First-principles data

| crystal | symmetry | system | functional | result | experiment |
|---|---|---|---|---|---|
| tetragonal Ni$_{2}$BaP$_{2}$(101) | I4/mmm | spin-restricted | PBE | specific surface energy 0.74 J/m² | - |
| tetragonal Pd$_{2}$CaSi$_{2}$ | I4/mmm | fixed CaPd$_{2}$As$_{2}$ cell | LAK | density of electronic states g(E) within roughly 0.2 eV on either side of the Fermi level 0.507 states/eV per atom | - |
| orthorhombic ordered Ga$_{0.5}$Al$_{0.5}$Cl$_{2}$ | Pnna | start: r²SCAN | G₀W₀@r²SCAN | lowest direct QP gap from one-shot GW starting from r2SCAN 7.08 eV; smallest vertical gap minus band gap by single-shot GW on r2SCAN orbitals 0.15 eV | - |
| triclinic PtSi$_{51}$(11$\bar{1}$) | P1 | - | r2SCAN | specific surface energy 1.63 J/m² | - |
| gamma-CuTi | - | biaxial ε$_{∥}$ = -2.4%, (110) plane | PBEsol | (110) out-of-plane strain 1.693 % | - |
| cubic GaIrW | F$\bar{4}$3m | - | HSE06 | calculated energy gap 0.15 eV | - |
| zinc blende cadmium(II) selenide(110) | - | t$_{film}$ = 6.6 Å | PBE | VBM depth below vacuum 5.64 eV | CdSe (wurtzite, P63mc): surface ionisation energy 6.62 eV ((110) face, photothreshold) |
| orthorhombic TaO(PO$_{4}$) (tantalum oxide phosphate) | Pnma | - | r2SCAN | mass density 4.75 g/cm3; E$_{hull}$ (compound itself excluded from the hull) -173 meV atom⁻¹; E$_{coh}$ per atom 6.46 eV/atom | - |
| cubic TlCsPo | P$\bar{4}$3m | - | PBE | mass density 6.08 g/cm3; E$_{coh}$ per atom 2.23 eV/atom | - |
| orthorhombic Ta$_{2}$MgS$_{4}$ | Pnnm | start: r²SCAN | GW (G₀W₀@r²SCAN) | calculated energy gap 0.96 eV | - |
| tetragonal Gd$_{2}$S$_{3}$ (gadolinium(III) sulfide) | P4$_{2}$/nmc | - | PBE | mean atomic volume 23.2 Å^3/atom | Gd2S3 (Pnma): volume 22.06 Å³/atom (293 K, diffraction) |
| hexagonal IrRu(11$\bar{2}$0) | P$\bar{6}$m2 | t$_{film}$ = 8.1 Å | LDA | electron work function 5.11 eV | - |